Simulation summary

Formula; Symmetry; Case; Method; Remark; Mean atomic volume [Å³/atom]; lab value
Hf₂NbRh intermetallic; P4/mmm; -; DFT (r2SCAN); -; 18.2; -
wurtzite indium phosphide; -; uniaxial strain ∥ [11̄00]: +0.5%; GFN1-xTB (tight binding); -; 26.8; unstrained InP (F-43m): volume 25.03 Å³/atom (diffraction)
SnAt₂; P6₃mc; -; r2SCAN+rVV10; -; 42.8; -
scandium cobalt silicide Sc₃Co₄Si₄; Immm; -; DFT (r2SCAN); -; 14.2; -
LiSrMnBr6; P312; -; r2SCAN+U+rVV10; -; 28.8; -
calcium oxide Ca₄O₃; Pm3̄m; -; DFT (r2SCAN); -; 16.4; -
cadmium oxide; R3m; uniaxial strain ∥ [0001]: -1%; hybrid DFT (HSE06); -; 16.3; unstrained CdO (Fm-3m): volume 12.95 Å³/atom (diffraction)
magnesium indium arsenide MgIn₂As₂; R3̄m; -; r2SCAN+rVV10; -; 24.6; -
Pb₅CdSe₃Te₃; P3m1; -4.5% biaxial strain parallel to (112̄0); hybrid DFT (HSE06); -; 29.4; -
Cs2ZrGe2O7; C2/c; -; DFT (r2SCAN); -; 16.4; -
cadmium tin sulfide Cd₄SnS₅; I4/mmm; at a pressure of 0.5 GPa; DFT (r2SCAN); -; 20.9; -
GaGeO₃; P3̄1m; -; DFT (r2SCAN); -; 12.6; -
barium bismuth sulfide BaBi₂S₆; P3̄1m; -; DFT (LDA); -; 28.4; -
Bi2FeGaO6; P1; -; r2SCAN+U; -; 13.4; -
C₆H₄Cl₂O₂S; P2₁/c; -; r2SCAN+rVV10; -; 12.5; volume 13.46 Å³/atom (298 K, diffraction)
Pt₆ZnBi intermetallic; P4/mmm; -; DFT (r2SCAN); -; 16.1; -
Ni₄Ag intermetallic; R3̄m; -; hybrid DFT (HSE06); doubtful; 12.7; -
HgZnSSe; R3m; -1.5% biaxial strain parallel to (0001); Stillinger-Weber (force field); -; 23.5; -
TiCoIrGa intermetallic; F4̄3m; -; DFT (r2SCAN); -; 13.5; -
yttrium tantalate; P4̄m2; at a pressure of 5 GPa; DFT (r2SCAN); -; 11.1; YTaO4 (P2/c) at ambient pressure: volume 12.21 Å³/atom (diffraction)
BaZn₂Ga intermetallic; Amm2; -; DFT (r2SCAN); -; 23.8; -
Cu2CdSnSeSTe2; Cm; -; PET-MAD-S 1.6 (machine-learned potential); -; 26.4; -
Al₃As₂Sb; P3m1; +2% biaxial strain parallel to (0001); PBEsol+D3; -; 25.7; -
scandium tungsten fluoride ScWF₆; Fm3̄m; -; hybrid DFT (HSE06); -; 16.6; -
Y₆C₃Se₂S; C2/m; +0.5% biaxial strain parallel to (001); DFT-PBEsol; -; 19.3; -
Pd2Ag7; P-31m; -; DFT-PBEsol; -; 16.1; -
H₃PSe₄; Cm; -; HSE06+D3; -; 24.3; -
Ba₂Rh₂Sn₃ intermetallic; C2/m; -; DFT (r2SCAN); -; 26.6; -
Sr₂Ca₂NiCo₃ intermetallic; Pmm2; periodic 1/1 multilayer; DFT-PBEsol; -; 23.0; -
C₁₂H₄I₄Te₂S₄; P1̄; -; rVV10; -; 19.8; -
Zn₄S₂SeTe; P4̄m2; -; hybrid DFT (HSE06); -; 22.8; -
sodium bismuth tungstate; I4̄; -; DFT (r2SCAN); -; 13.2; -